Calculated properties

pyrite-type NiS$_{2}$ (space group Pa$\bar{3}$)
functional: BEEF-vdW
bulk modulus: 81 GPa
experimental value: bulk modulus 109 GPa (vaesite, isothermal, linear P-V fit to 4 GPa, static compression)

monoclinic C$_{13}$H$_{15}$ClN$_{2}$O (space group P2$_{1}$)
functional: r2SCAN+rVV10
46 component of the elastic stiffness tensor in Voigt notation: 0.4 GPa

Sr4Cu2WMoO12 (space group P4/m)
functional: r²SCAN
energy above the ground-state hull: 34 meV per atom
crystal binding energy relative to isolated atoms: 5.58 eV per atom
density: 6.37 g/cc
heat of formation with spin-orbit effects included: -2.449 eV per atom

cubic VRu$_{2}$Si (space group Fm$\bar{3}$m)
functional: vdW-DF2
spin moment of vanadium: 0.87 μ_B

cubic BiAg$_{3}$O$_{4}$ (space group P$\bar{4}$3n)
functional: r²SCAN
400–700 nm absorption cross section per volume of a sphere in water in the small-particle limit: 10 μm²/μm³
700–1350 nm absorption cross section per volume of a sphere in water in the small-particle limit: 13 μm²/μm³

monoclinic AlInF$_{4}$ (space group C2/c)
functional: r²SCAN
ΔE(VB1–VB2): 2.05 eV

monoclinic Nd$_{7}$S$_{6}$Cl$_{9}$ (space group P2/c)
functional: r2SCAN+rVV10
nearest-neighbour Nd–S distance: 2.74 Å
nearest-neighbour Nd–Cl distance: 2.75 Å

Cmcm TiSi$_{2}$(010)/Pmmn CrSBr(001)
functional: r2SCAN+rVV10
shortest interatomic distance across the interface: 2.61 Å
dipole-induced potential shift at the interface: -1.73 eV

hexagonal TaTi$_{2}$O$_{2}$N (space group P$\bar{6}$m2)
functional: r²SCAN
density: 8.42 g/cc
formation energy ΔE$_{cp}$ relative to the most competing phases: 71 meV per atom
crystal binding energy relative to isolated atoms: 6.93 eV per atom
DOS at E$_{F}$: 0.14 per eV per atom

MgMnGa2O6 (space group R3), (10-17) surface, ending in O over Mg (out of MgGa), O and Mn, from the bulk band edges
functional: r2SCAN+U
surface ionisation energy: 7.35 eV

tetragonal Pd$_{2}$SeS (space group P$\bar{4}$m2)
functional: r²SCAN
shear modulus G: 17.0 GPa
Young modulus: 48.3 GPa
Poisson's coefficient ν: 0.42
density: 6.62 g/cc
bulk modulus B: 91.1 GPa
universal anisotropic index: 4.8

cubic InZnScY (space group F$\bar{4}$3m)
functional: HSE06
remark: doubtful: it includes the strain energy of another functional's geometry
E$_{form}$: -0.47 eV per atom

TiSi$_{2}$ on top of ZnSe(110)
functional: r2SCAN with HSE06 band edges
remark: this method failed a lab check: a barrier's change between two contacts on one III–V crystal; this method failed a lab check: a barrier's change between two nitrides or other such compounds on Si or Ge
E$_{c}$ − E$_{F}$ at the interface: 0.901 eV
E$_{F}$ − E$_{v}$ at the interface: 1.39 eV

triclinic TiZr$_{3}$Pb$_{4}$O$_{12}$ (space group P1)
functional: r²SCAN
m$_{e}$*: 2.40 m_e

tetragonal AlGaCu$_{2}$Te$_{4}$(101) (space group I$\bar{4}$), top layer Te, then Ga and, on the other side, top layer Cu, then Te, Cu, Te and Al
functional: r2SCAN+rVV10
surface energy averaged over both terminations: 0.55 J/m2
azimuthally averaged mean surface stress (tensile > 0): 0.3 N/m

monoclinic Ga$_{3}$Au$_{2}$Sr$_{2}$ (space group C2/m)
functional: r²SCAN
mean Bader basin volume V$_{Bader}$ of Sr: 20.7 Å3
mean Bader basin volume V$_{Bader}$ of Au: 31.8 Å3
mean Bader basin volume V$_{Bader}$ of Ga: 22.4 Å3

rhombohedral BiTa$_{3}$P$_{6}$O$_{24}$ (space group R3)
functional: r²SCAN
V$_{zz}$ at the Bi nucleus: 2.06 ×10²¹ V/m²
EFG asymmetry parameter η at the Bi site: 0.00
magnitude of e²qQ/h at the Bi site: 21.0 MHz
highest Bi NQR frequency: 3.50 MHz

cubic CaRbF$_{3}$ (space group Pm$\bar{3}$m)
functional: rev-vdW-DF2
a: 4.462 Å
experimental value: a = 4.452 Å (cubic perovskite, X-ray powder diffraction)

hexagonal Zn$_{4}$Rh$_{2}$GeSi (space group P$\bar{6}$m2)
functional: r²SCAN
400–700 nm absorption cross section per volume of a sphere in water in the small-particle limit: 12 μm²/μm³
700–1350 nm absorption cross section per volume of a sphere in water in the small-particle limit: 5.3 μm²/μm³

tetragonal ScMgLiF$_{6}$ (space group P4$_{2}$nm)
functional: r²SCAN
r²SCAN bandgap excluding SOC: 7.32 eV

InAlO3 (space group R3c), -1.5% biaxial strain in the (0001) plane, other dimensions held
functional: PBEsol
lowest zone-center optical phonon frequency (negative if imaginary): 148.2 1/cm
one-third of the trace of the high-frequency dielectric tensor: 4.193
n$_{∞}$ (orientational average): 2.048
double refraction (n$_{e}$ − n$_{o}$): -0.060

tetragonal NiBiO$_{4}$ (space group I4$_{1}$md)
functional: r2SCAN+U
shear modulus G: 57 GPa
Young modulus: 151 GPa

Li2MnSbSe4 (space group P2/m)
functional: HSE06
theoretical E$_{gap}$: 0.00 eV

monoclinic IrLa$_{4}$Ge (space group P2$_{1}$/m)
functional: r²SCAN
density of states at the Fermi level: 0.86 per eV per atom

monoclinic Hg$_{2}$OCl (space group C2/c)
functional: r²SCAN
root-mean-square displacement of mercury atoms along a at 298 K: 0.142 Å
u$_{rms}$(Hg) along b at 298 K: 0.110 Å
u$_{rms}$,∥c(Hg, 298 K): 0.118 Å
root-mean-square displacement of oxygen atoms along a at 298 K: 0.111 Å
u$_{rms}$(O) along b at 298 K: 0.109 Å
u$_{rms}$,∥c(O, 298 K): 0.117 Å

film of P$\bar{4}$m2 Si$_{3}$Ge(112) [diamond structure (110)] on P$\bar{4}$m2 Ga$_{2}$AsP(100) [zincblende (110)], lattice match 2
functional: r2SCAN+rVV10
remark: not checked against measurements
valence-band offset (Si$_{3}$Ge minus Ga$_{2}$AsP): 0.26 eV
conduction-band offset (Si$_{3}$Ge minus Ga$_{2}$AsP): -0.67 eV

CrTa2O5N (space group P21)
functional: r2SCAN+U
B/G: 2.01
speed of sound (longitudinal): 6.73 km/s
transverse wave speed c$_{T}$: 3.68 km/s
Debye velocity: 4.11 km/s
T$_{Debye}$: 546 K
κ$_{L}$,min: 1.6 W m⁻¹ K⁻¹

K2FeIO6 (space group Fm-3m)
functional: r²SCAN
E$_{form}$: -1.20 eV per atom

calcite-type FeBO$_{3}$ (space group R$\bar{3}$c), for T = 300 K
functional: r2SCAN+U
phonon frequency below which 50% of the heat is carried: 127 1/cm
phonon frequency below which 90% of the heat is carried: 267 1/cm

La2AlLuO6 (space group Pm), -1% uniaxial strain along [001]
functional: PBEsol
theoretical E$_{gap}$: 3.27 eV

orthorhombic BaO$_{3}$ (space group Aea2)
functional: an estimate of Ce³⁺'s light (PBEsol ΔSCF and a learned potential's force constants)
estimated Ce³⁺ Stokes shift: 1.27 eV
estimated spectral width of each of the two luminescence bands of trivalent cerium at 300 K: 486 meV

triclinic InMnF$_{3}$(010) (space group P$\bar{1}$), top layer 2 F, then Mn
functional: r2SCAN+U+rVV10
surface energy per unit area: 0.43 J/m2